Computed values

Formula	Space group	Case	Functional	Remark	Result	observed
SrCa5O6	C2/m	electrons	HSE06 with spin–orbit coupling	-	highest power factor over relaxation time (300 K) 11 ×10¹⁰ W/(m K² s); highest power factor over relaxation time (600 K) 31 ×10¹⁰ W/(m K² s); highest power factor over relaxation time (900 K) 54 ×10¹⁰ W/(m K² s)	-
Cd1 Cs1 O3 Sc1	Cmcm, No. 63	-	HSE06 hybrid DFT	-	calculated band gap 4.0 eV	-
As2 Ni1 Zr6	P-62m, No. 189	-	r2SCAN meta-GGA	-	mean Bader basin volume (Zr) 17.4 Å³; mean Bader basin volume (Ni) 20.6 Å³; mean Bader basin volume (As) 25.2 Å³	-
V2O5 (vanadium(V) oxide)	Cc, No. 9	-	r2SCAN meta-GGA	-	largest longitudinal e 0.83 C/m²; largest longitudinal d 33.5 pC/N; largest shear d 30.8 pC/N; size of hydrostatic d 29.5 pC/N; largest longitudinal g 198 mV m/N; largest thickness coupling k2 14.8 %	-
Hg1 Mo1 O8 S2	R-3, No. 148	-	r²SCAN+U shifted to the HSE06 gap	-	refractive index at long wavelengths 2.01; electronic permittivity 4.03; refractive index at 589 nm 1.59; birefringence at long wavelengths 0.274; birefringence at 589 nm 0.329; onset of direct absorption at 1 per μm 1.25 eV	-
Al1 N2 Ti4	Cmcm, No. 63	-	r2SCAN meta-GGA	-	colour CIELAB (L*) 77; colour CIELAB (a*) -1; colour CIELAB (b*) 1; colour CIELAB (C*) 1	-
Al1 Ga1 N2	Pna21, No. 33	-	r²SCAN+rVV10 with independent particles and HSE06's gap	-	Abbe number 35.9; spread of the onset of absorption between polarisations 0.06 eV; electronic permittivity by independent particles 4.44; limiting solar efficiency of a film 500 nm thick 0.0 %; absorption coefficient at 589 nm 0.00 per μm	Al0.5Ga0.5N (alloy, P63mc): electronic permittivity = 4.4 (film, in the basal plane, infrared ellipsometry)
ScSe/AlGaN2(000-1) interface	-	-	r²SCAN with HSE06 band edges	this method failed its lab check	electron barrier 1.51 eV; hole barrier 2.67 eV	-
Ca3Zn3Te2O12	Ia-3d	self-trapped hole	r2SCAN meta-GGA	-	trapping energy 0.45 eV; level above valence band 1.78 eV; distortion energy 1.33 eV	-
SrGe2VO7	C2	-	r²SCAN+U	-	mean Bader charge (Sr) 1.65 e; mean Bader charge (Ge) 2.48 e; mean Bader charge (V) 2.29 e; mean Bader charge (O) -1.27 e	-
Ag1 Cl6 Li2 Na3	C2/m, No. 12	-	r²SCAN shifted to the HSE06 gap	-	onset of direct absorption at 1 per μm 5.88 eV; calculated onset above band gap 0.90 eV; onset of direct absorption at 10 per μm 6.89 eV; direct absorption at 589 nm 0.00 per μm; efficiency of an ideal solar cell 0.5 μm thick by direct absorption 0.0 %	-
Au4 La3 Zn2	Amm2, No. 38	-	r2SCAN meta-GGA	-	nearest neighbours (Au–Zn) 2.70 Å; nearest neighbours (La–Au) 3.04 Å; nearest neighbours (Au–Au) 3.05 Å	-
B4 Mo2 Ta1	Immm, No. 71	-	r2SCAN meta-GGA	-	elastic constant (C44) 240 GPa; elastic constant (C55) 230 GPa; elastic constant (C66) 258 GPa	-
Ba4 O12 Re2 Ti1	R-3m, No. 166	-	r²SCAN+U	-	nearest neighbours (Re–O) 1.83 Å; nearest neighbours (Ti–O) 2.01 Å; nearest neighbours (Ba–O) 2.75 Å	-
ScMg4Zr2	I4/mmm	-	r2SCAN meta-GGA	-	resistivity times mean free path along worst axis 28.9 ×10⁻¹⁶ Ω m²; spin polarisation of current -2 %	-
Cs3ScNp2S6	C2/m	-	r²SCAN+rVV10	-	distance to the next valence band of its spin 0.00 eV	-
Ca3 Ga2 N4	C2/c, No. 15	point defect Ga_Ca, 4e site (0, 0.1, 0.25)	HSE06 hybrid DFT	-	transition level above valence band (+1/0) 2.15 eV; transition level below conduction band (+1/0) 1.03 eV; transition level above valence band (0/-1) 2.17 eV; transition level below conduction band (0/-1) 1.01 eV	-
Ag4 Ba2 Ge3 Sn1	P-4m2, No. 115	-	r2SCAN meta-GGA	-	density 7.21 g/cm³	-
Mn2GeSe4 olivine	-	-	r2SCAN meta-GGA	-	magnetic moment 0.0 μB/atom	-
Ge1 Se1 Te3 Zr1	Cmc21, No. 36	2D sheet, layer number N = 1	rVV10	-	cleavage energy 0.4 J/m2	-
C1 Cr2 Mo1	Cmcm, No. 63	-	r2SCAN meta-GGA	-	permittivity at 633 nm (ε1) 1.4; permittivity at 633 nm (ε2) 34	-
Hf1 O6 Si2	C2/c, No. 15	mobile holes (h⁺)	r²SCAN with spin–orbit coupling	-	Seebeck coefficient at 900 K (doping 1e+18 per cm³) 829 μV/K; Seebeck coefficient at 900 K (doping 1e+19 per cm³) 630 μV/K; Seebeck coefficient at 900 K (doping 1e+20 per cm³) 432 μV/K; Seebeck coefficient at 900 K (doping 1e+21 per cm³) 235 μV/K	-
Ba1 O6 W2	Pmma, No. 51	-	HSE06 hybrid DFT	the magnetic order is undecided	magnetic moment 0.0 μB/atom	-
Rh1 V1	I41/amd, No. 141	double counting: fixed, bands: pbesol, kelvin: 600	PBEsol+DMFT at 600 K with a fixed double counting, paramagnetic	-	paramagnet's gap by DMFT 0.0 eV; mass enhancement by DMFT 1.37; electronic heat capacity coefficient γ by DMFT, per formula unit 7.5 mJ/(mol K²); paramagnet's largest lasting local moment along one axis by DMFT 0.40 μB; largest instantaneous local moment along one axis by DMFT 1.92 μB	-
HfCoIrZn	F-43m	-	r2SCAN meta-GGA	-	formation energy -0.5 eV/atom	-
Mg2 Ni1 O4 Zn1	Cmmm, No. 65	-	SCAN	not the ground state; doubtful: it includes the strain energy of another functional's geometry	formation energy -2.3 eV/atom	-
Tl2HfBr4Cl2	C2/m	-	r²SCAN+rVV10	-	electron density of states mass 1.9 m_e; effective density of conduction states at 300 K 6.3e+19 per cm³; distance to the next conduction band 0.21 eV; hole mass 1.2 m_e; hole density of states mass 2.1 m_e; effective density of valence states at 300 K 7.7e+19 per cm³	-
Al2 Ga1 Mo3 Sb3	Fmm2, No. 42	-	DFT-LDA	doubtful: it includes the strain energy of another functional's geometry	energy of mixing from MoAlSb and MoGaSb in the I4mm structure 1.604 meV/atom	-
Ge1 Pd1 Ti1	Pnma, No. 62	-	r2SCAN meta-GGA	-	bulk modulus 165 GPa	-
AuGeTe2	Pmm2	-	r²SCAN+rVV10	-	permittivity at 633 nm (ε1) -21; permittivity at 633 nm (ε2) 35	-
Al1 Au2 Ca1 Ga1	P4/nmm, No. 129	-	r2SCAN meta-GGA	-	mean Bader charge (Ca) 1.45 e; mean Bader charge (Au) -1.73 e; mean Bader charge (Ga) 0.33 e; mean Bader charge (Al) 1.66 e	-
LaAuS2	P21/m	-	r²SCAN+rVV10	-	electron density of states mass 0.49 m_e; effective density of conduction states at 300 K 8.5e+18 per cm³; distance to the next conduction band 0.78 eV; hole mass 0.63 m_e; hole density of states mass 2.1 m_e; effective density of valence states at 300 K 7.4e+19 per cm³	-